DFT results

Task: estimate the r2SCAN result for Nb2NiRuSn2 (I-42d).
Answer: conduction-band effective mass 0.79 mₑ

Task: estimate the r²SCAN+rVV10 result for 3R-MoS2.
Answer: computed derivative of the smallest direct gap with respect to ln V -0.82 eV and B 38.3 GPa
When MoS2 (R3m) is measured, the bulk modulus is 49 GPa (3-layer polytype, powder, 300 K, synchrotron X-ray diffraction).

Q: What does r2SCAN give for δ-Ni2Al3 (P-3m1)?
A: The SC transition temperature (mu star = 0.10) is 0.00 K and the SC transition temperature (mu star = 0.16) is 0.00 K.

Q: What does r²SCAN+rVV10 give for MnZn12 (Im-3)?
A: The density of states within about 0.4 eV of the Fermi energy is 0.355 states/eV per atom, the near-EF spin polarization is -10.19 % and the largest atomic spin magnetic moment is 3.560 μB.